The measured first electron affinity of fluorine is 328 kJ/mol.

Neon has no positive first electron affinity: its atomic anion is unbound.

The element sodium has a first electron affinity of 53 kJ/mol.

Magnesium has no positive first electron affinity: its atomic anion is unbound.